Q: What does HSE give for LiFeHf₂O₆ in R3, no. 146 (keeping the LiFeTi₂O₆ lattice)?
A: The frequency of the lowest Γ-point optical mode (negative values denote imaginary frequencies) is 140.1 cm-1.

Q: What does r2SCAN with HSE06 band edges give for Hg-site Li in AgHg₂AlS₄ in I4̄2m, no. 121 (optimal growth conditions for forming the defect) (remark: further charges may be stable)?
A: The formation energy with the Fermi level at midgap is 0.32 eV.

Q: What does r2SCAN and r2SCAN+rVV10 give for TeSe₂ in P1, no. 1?
A: The max. polar LO freq. is 222 cm-1.

Q: What does r²SCAN give for LaCu2Zn4 in I4/mmm?
A: The enthalpy of formation is -0.21 eV per atom.

In the lab, C16H30Si2 (P-1) at ambient pressure shows a volume of 9.78 Å³/atom (178 K, diffraction).
Task: estimate the rVV10 result for C₁₆H₃₀Si₂ in P1̄, no. 2 (external pressure of 2 GPa).
Answer: volume 7.8 Å^3/atom

Q: What does r²SCAN give for MgRuIr₆ in P4/mmm, no. 123?
A: The number of 4d electrons per ruthenium atom in filled states is 7.2, the normalized first moment of the occupied Ru 4d projected density of states about E_F is -3.59 eV, the number of 5d electrons per iridium atom in filled states is 7.9 and the normalized first moment of the occupied Ir 5d projected density of states about E_F is -3.43 eV.

Task: estimate the r²SCAN result for BaAgIn in C2/m, no. 12.
Answer: partial DOS of Ba 5d states at E_F per eV and Ba atom 0.48, partial DOS of Ag 4d states at E_F per eV and Ag atom 0.031, partial DOS of In 5s states at E_F per eV and In atom 0.038 and partial DOS of In 5p states at E_F per eV and In atom 0.57

Q: What does r²SCAN give for Ta3Ru3Ga2 in R3m?
A: The volume is 15.2 Å^3/atom.

Task: estimate the MN15-L result for Pd₂B in Pnnm, no. 58.
Answer: average DOS within approximately ±0.2 eV of the Fermi level 0.253 states/eV per atom

Task: estimate the r2SCAN+rVV10 result for a-As₂₆Sb₄₀Se₃₄ (at.%) (remark: a learned potential made the glass; this method failed its lab check; its conductivities tend to be low).
Answer: Allen-Feldman thermal conductivity at 600 K 0.182 W/m·K

Q: What does r2SCAN+U+rVV10 give for TlPbMn₂Cl₈ in P3̄, no. 147?
A: The ab-plane effective electron mass is 0.99 m_0 and the electron m* (∥ c) is 0.22 m_0.

Task: estimate the r²SCAN result for Li₄FeSbPo₂O₁₂ in P1, no. 1.
Answer: number of 3d electrons per iron atom in filled states 5.7, centroid of the occupied Fe 3d PDOS (E_VBM = 0) -4.11 eV, number of 5s electrons per antimony atom in filled states 0.7, centroid of the occupied Sb 5s PDOS (E_VBM = 0) -8.55 eV, number of 5p electrons per antimony atom in filled states 1.1 and centroid of the occupied Sb 5p PDOS (E_VBM = 0) -5.31 eV

Q: What does r²SCAN give for ThAu₂InAl in P4/nmm, no. 129?
A: The volumetric mass density is 11.71 g/cc, the energy relative to the most stable decomposition products is 43 meV atom⁻¹, the cohesive energy (E_coh) is 4.41 eV per atom and the total DOS at the Fermi energy is 0.40 per eV per atom.

Task: estimate the r²SCAN result for ScNiPtAl in F4̄3m, no. 216.
Answer: average Sc Bader charge 1.60 e, average Ni Bader charge -0.73 e, average Pt Bader charge -2.50 e and average Al Bader charge 1.63 e

Q: What does r²SCAN give for Ni₆GeSe₂ in I4mm, no. 107?
A: The ρ × λ (worst axis) is 124 ×10⁻¹⁶ Ω m² and the charge-current spin polarization P_j is 7 %.

Q: What does r²SCAN give for YSnS in P4/nmm, no. 129?
A: The mean Y Bader volume is 15.6 Å³, the mean Sn Bader volume is 28.1 Å³ and the mean S Bader volume is 27.7 Å³.

Task: estimate the HSE06 + spin-orbit coupling result for CaSnSeS in Pmm2.
Answer: S (undoped, τ ∝ 1/DOS, 300 K) 103 uV/K, S (undoped, τ ∝ 1/DOS, 600 K) 64 uV/K and S (undoped, τ ∝ 1/DOS, 900 K) 61 uV/K

Q: What does r2SCAN+rVV10 give for a-Hf₀.₇₅Si₀.₂₅O₁.₅₆N₀.₃ (remark: a learned potential made the glass)?
A: The specific mass is 7.90 g/cc.

Q: What does r²SCAN give for Ba₃SrCa₅ in P6₃/mcm, no. 193?
A: The Sr NQCC (absolute value) is 20.4 MHz and the highest-frequency Sr NQR line is 3.39 MHz.

Task: estimate the r²SCAN result for Fe₂Co₅ in R3̄m, no. 166.
Answer: B_0 202 GPa

Q: What does r²SCAN give for Al₁₀Ge₂O₁₉ in Cmc2₁, no. 36 (remark: signs depend on the cell's orientation)?
A: The piezoelectric stress coefficient e15 is 0.04 C/m², the piezoelectric stress coefficient e24 is -0.04 C/m², the piezoelectric stress coefficient e31 is -0.14 C/m², the piezoelectric stress coefficient e32 is 0.20 C/m² and the piezoelectric stress coefficient e33 is 0.19 C/m².

Task: estimate the r2SCAN+rVV10 result for FrBaSb in Pnma, no. 62.
Answer: ΔE_hull 0.0 meV atom⁻¹, volumetric mass density 5.55 g/cc and energy of formation including the spin-orbit interaction -0.995 eV per atom

Q: What does r2SCAN+rVV10 give for CdCl₂(0001) on a Ge₄As₂Te₇(0001) substrate?
A: The ideal work of separation (W_sep) is 0.200 J/m^2, the shortest nearest-neighbor distance across the interface is 3.64 Å and the interface dipole Δ is -0.0445 eV.

Task: estimate the r2SCAN + spin-orbit coupling result for Ag₂HfTeO₆ in R3, no. 146 (remark: The undoped crystal's own electrons and holes change the coefficient by 10 μV/K or more up to 10¹⁹ per cm³ at 900 K, and the second set's often at heavier doping and lower temperature too. Those values, of which some even have their sign reversed, hang on the gap, and on giving electrons and holes the same relaxation time. r2SCAN usually makes a gap too narrow. HSE06 gives these bands a gap of 2.31 eV).
Answer: S (undoped, τ ∝ 1/DOS, 900 K) -573 uV/K

Q: What does r2SCAN+U give for CaAg₃Ni₄O₁₂ in Im3̄, no. 204?
A: The elastic stiffness constant C11 is 297 GPa, the elastic stiffness constant C12 is 121 GPa and the elastic stiffness constant C44 is 92.5 GPa.

Q: What does r²SCAN give for Ta₂VFe₅B₂ in P4/mbm, no. 127 (remark: metallic, and in good metals electrons carry most of the heat)?
A: The ratio of bulk to shear moduli (K/G) is 1.40, the longitudinal elastic wave velocity (v_l) is 6.29 km s⁻¹, the transverse elastic wave velocity v_t is 3.81 km s⁻¹, the average sound velocity is 4.21 km s⁻¹, the θ_D is 565 K and the κ_L,min is 1.6 W/m·K.

Task: estimate the HSE result for BaSrNi₂Zn₂Ge₄ in C222, no. 21.
Answer: calculated energy gap 0.00 eV

Q: What does r²SCAN give for Sr5AgIn4 in P4/mmm?
A: The partial DOS of Sr 4d states at E_F per eV and Sr atom is 0.46, the partial DOS of Ag 4d states at E_F per eV and Ag atom is 0.024, the partial DOS of In 5s states at E_F per eV and In atom is 0.041 and the partial DOS of In 5p states at E_F per eV and In atom is 0.58.

Q: What does r2SCAN+rVV10 give for Sr₂ZnSnSe₅ in Cmc2₁, no. 36?
A: The average Sr Bader charge is 1.52 e, the average Zn Bader charge is 0.78 e, the average Sn Bader charge is 1.36 e and the average Se Bader charge is -1.04 e.

Q: What does r²SCAN give for Ta₂NbW₃Mo₆ (0 1 1) in Immm, no. 71 (terminated by half a plane of Nb, with Mo beneath)?
A: The specific surface energy is 3.51 J/m^2.

Q: What does r2SCAN+rVV10 give for AlSb₂S₄Br in C2/m, no. 12?
A: The ΔE_hull is 28 meV atom⁻¹, the cohesive energy (E_coh) is 3.56 eV per atom, the volumetric mass density is 4.31 g/cc and the energy of formation including the spin-orbit interaction is -0.659 eV per atom.

Task: estimate the r²SCAN result for cobalt (Co) in Fm3̄m, no. 225.
Answer: average second-order on-site IFC of Co atoms 162 N/m